First-principles data

crystal, symmetry, system, functional, result, experimental value
TiCo2Ni, Cmcm, -, r2SCAN, modulus of elasticity in shear 70 GPa; Young's modulus E 187 GPa, -
Zr3Ta5V16, P3m1, spin-restricted, r2SCAN, modulus of elasticity in shear 30.4 GPa; Young's modulus E 86.4 GPa, -
V3Re3Os2B4, Pm, -, r2SCAN, modulus of elasticity in shear 178 GPa; Young's modulus E 456 GPa, -
K2Tl8Se5, C2, -, r²SCAN+rVV10, modulus of elasticity in shear 8 GPa; Young's modulus E 22 GPa, -
PbAu2O4, I41/a, -, r²SCAN+rVV10, modulus of elasticity in shear 36 GPa; Young's modulus E 97 GPa, -
ZrPtSi, Pnma, -, r2SCAN, modulus of elasticity in shear 108.5 GPa, -
CoAl2O4 spinel, -, -, r²SCAN+U, modulus of elasticity in shear 100 GPa; Young's modulus E 259 GPa, "Young's modulus = 285 GPa (ceramic, 298 K, extrapolated to zero porosity)"
CrNbO4, I41md, -, r²SCAN+U, modulus of elasticity in shear 107 GPa; Young's modulus E 277 GPa, "CrNbO4 (alloy, P42/mnm): shear modulus = 100 GPa, Young's modulus = 253 GPa"
pyrochlore Tm2Mn2O7, -, -, r²SCAN+U, modulus of elasticity in shear 128 GPa; Young's modulus E 322 GPa, -
CsBaAl2Si2, P-3m1, -, r2SCAN, modulus of elasticity in shear 29 GPa; Young's modulus E 69 GPa, -
In2TeSe2, I41md, -, r²SCAN+rVV10, modulus of elasticity in shear 11 GPa; Young's modulus E 28 GPa, -
SrVMnB6, Imm2, spin-restricted, r2SCAN, modulus of elasticity in shear 165 GPa; Young's modulus E 391 GPa, -
MgTiN2, R-3m, -, PBE, modulus of elasticity in shear 153 GPa; Young's modulus E 366 GPa, -
AgLuS2, P21/c, -, r2SCAN, modulus of elasticity in shear 27 GPa; Young's modulus E 71 GPa, -
GdRuSiH, P4/nmm, -, r2SCAN, modulus of elasticity in shear 69 GPa; Young's modulus E 168 GPa, -
Gd2Pd2Pb, P4/mbm, -, r2SCAN, modulus of elasticity in shear 27 GPa; Young's modulus E 73 GPa, -